First-principles data

| Crystal | Space group | Method | Result | measured |
|---|---|---|---|---|
| MnRuAs | P-62m | r²SCAN+SOC | MAE per unit volume -0.71 MJ/m³; magnetocrystalline energy -0.20 meV per magnetic atom; spin magnetization 1.08 T | net moment = 1.32 μB/atom (from the saturation magnetisation) |
| triclinic Mg2MnO6Ta | P1 | r²SCAN+SOC | MAE per unit volume 1.21 MJ/m³; magnetocrystalline energy 0.80 meV per magnetic atom; μ₀H_K 6.9 T; κ (magnetic hardness) 2.81; theoretical (BH)_max 38 kJ/m³; spin magnetization 0.44 T | - |
| tetragonal Ni8Rh | I4/mmm | r²SCAN+SOC | MAE per unit volume 0.21 MJ/m³; μ₀H_K 0.63 T; κ (magnetic hardness) 0.62; theoretical (BH)_max 138 kJ/m³; spin magnetization 0.83 T | - |
| monoclinic CuMnS3Sr | P2_1/m | r²SCAN+SOC | MAE per unit volume 0.070 MJ/m³ | - |